compound, source, conventional cell volume
"MgH2 (P42/mnm, Z = 2)", measured, "61.62 Å³, or 10.27 Å³ per atom"
"BHO2 (Pnma, Z = 12, diffraction)", measured, "484.4 Å³, or 10.09 Å³ per atom"